First-principles data

The (01-15) surface of BaNi4O8 (R-3m) (ending in 2 O over BaNi2, from the bulk band edges) was studied in r²SCAN, where its VBM depth below vacuum equals 4.10 eV.
Within HSE06, the (021) orthorhombic SnS surface (Cmcm) (top layer S, then Sn, from the bulk band edges) is found to have a VBM depth below vacuum of 5.62 eV. In the lab, SnS (Pnma) shows a surface ionisation energy of 4.71 eV (single crystal, 300 K, XPS).
The (110) surface of Y3CoO6 (Cmc21) (ending in O over Y, from the bulk band edges) was studied in HSE06, where its VBM depth below vacuum equals 5.97 eV.
Cl at the S position (site 1 of 2) in a sheet of TiS₂I₂ (1 in 12) was studied in HSE12 (remark: doubtful: the run may have ended in a false, metastable or unconverged electronic or spin state), where its VBM depth below vacuum equals 6.85 eV.
Within r²SCAN, the (110) orthorhombic YVO₂(SeO₃)₂ surface (Aem2) (top layer O, then O and O, from the bulk band edges) is found to have a VBM depth below vacuum of 7.48 eV.
Within r²SCAN, the (01-12) surface of La2O3 (R-3c) is found to have a VBM depth below vacuum of 3.97 eV.
the (100) monoclinic Ba₆TeSe₂S₃ surface (C2/m) (top layer BaSeS, then Ba, from the bulk band edges) was studied in HSE06, where its VBM depth below vacuum equals 4.53 eV.
the (001) tetragonal Ag₂MgSiTe₄ surface (I4̄2m) was studied in r²SCAN, where its VBM depth below vacuum equals 5.13 eV.
the (010) orthorhombic HgGeSe surface (Pmn2₁) (top layer Ge, then Se, from the bulk band edges) was studied in r2SCAN+rVV10, where its VBM depth below vacuum equals 4.85 eV.
Within r²SCAN, the (010) monoclinic Ag₂BeSiS₄ surface (Pc) is found to have a VBM depth below vacuum of 6.20 eV.
the (102̄) monoclinic Sb₃AsTe₆ surface (P2₁/m) (top layer Te, then Te and Te, from the bulk band edges) was studied in r2SCAN+rVV10, where its VBM depth below vacuum equals 4.69 eV.
Within HSE06, the (311̄) monoclinic Pb₂(SO₄)F₂ surface (C2/c) (top layer PbO₃F, then S, from the bulk band edges) is found to have a VBM depth below vacuum of 6.91 eV.
S at the Se position in a sheet of SbSeCl (1 in 10) was studied in HSE06, where its VBM depth below vacuum equals 6.44 eV.
the (010) cryolite-type Na₃AlH₆ surface (top layer H, then H, from the bulk band edges) was studied in r²SCAN, where its VBM depth below vacuum equals 5.31 eV.
Within r2SCAN+rVV10, the (110) tetragonal LiAlGeS₄ surface (I4̄) is found to have a VBM depth below vacuum of 6.82 eV.
Within HSE06, the (101̄) monoclinic Au₃F₈ surface (P2₁/c) (top layer F, then AuF₂, F and Au, from the bulk band edges) is found to have a VBM depth below vacuum of 9.35 eV.
The (010) surface of LiTa3O8 (C2/c) (ending in 2 O over 2 O and Ta, from the bulk band edges) was studied in HSE06, where its VBM depth below vacuum equals 8.91 eV.
the (1̄11) triclinic C₁₂H₁₂BN₈Tl surface (P1̄) (top layer N (out of C₂N₂H), then H (out of C₂H), CH (out of CH₂), C, H, H (out of CH₂), 2 H, 2 C (out of C₂H), C₂NH (out of C₂N₂H) and N, from the bulk band edges) was studied in HSE06, where its VBM depth below vacuum equals 6.92 eV.
the (100) antiperovskite Ca₃BiN surface (Pm3̄m) (top layer a half-occupied layer of Ca₂N, then CaBi, from the bulk band edges) was studied in r²SCAN, where its VBM depth below vacuum equals 2.19 eV.
the (010) orthorhombic CsEuBr₃ surface (Pnma) (top layer CsBr, then Br, from the bulk band edges) was studied in HSE06, where its VBM depth below vacuum equals 4.23 eV.
Within HSE06, the (110) tetragonal ordered Sr₀.₈Ca₀.₂O surface (I4/m) (top layer SrO, then CaO, from the bulk band edges) is found to have a VBM depth below vacuum of 4.53 eV.
The (101) surface of antiferroelectric NaCN (Pmmn) (ending in CN over Na, from the bulk band edges) was studied in r²SCAN, where its VBM depth below vacuum equals 7.06 eV.
Within HISS, the (010) monoclinic CoPS surface (P2₁/c) (13.4 Å film) is found to have a VBM depth below vacuum of 5.53 eV.
the (101) tetragonal HfTi₂Pd₄Sb₄ surface (I4̄2m) (top layer Pd, then TiSb, from the bulk band edges) was studied in HSE06, where its VBM depth below vacuum equals 4.53 eV.
the (001) monoclinic CaAl₂O₄ surface (P2₁/m) (top layer Ca, then 2 O, from the bulk band edges) was studied in HSE06, where its VBM depth below vacuum equals 3.71 eV.
Within HSE06, the (110) surface of K2SnSe3 (P-1) (ending in K over Se, from the bulk band edges) is found to have a VBM depth below vacuum of 5.26 eV.
Within HSE06, the (100) surface of PbSnS3 (Pnma) (ending in Pb over S, from the bulk band edges) is found to have a VBM depth below vacuum of 5.92 eV.
Within HSE06, the (001) tetragonal ordered Mg₀.₆Hg₀.₄Se surface (I4̄m2) (top layer a half-occupied layer of Hg, then Se and Mg, from the bulk band edges) is found to have a VBM depth below vacuum of 6.01 eV.
Within r²SCAN, the (101̄1) rhombohedral SrTiO₃ surface (R3̄c) (top layer a half-occupied layer of SrO, then O, from the bulk band edges) is found to have a VBM depth below vacuum of 6.21 eV. In the lab, SrTiO3 (cubic perovskite, Pm-3m) shows a surface ionisation energy of 7.5 eV ((001) face, photoelectron spectroscopy).
the (011̄) triclinic Fe₇O₈ surface (P1̄) (top layer Fe₃O₄, then Fe₄O₄, from the bulk band edges) was studied in r2SCAN+U, where its VBM depth below vacuum equals 4.55 eV.
the (011̄8) rhombohedral ZnInAsTe surface (R3m) (top layer ZnTe, then InAs, from the bulk band edges) was studied in HSE06, where its VBM depth below vacuum equals 5.59 eV.
Within r²SCAN, the (100) surface of CdVO3Cl (Pnma) is found to have a VBM depth below vacuum of 8.21 eV.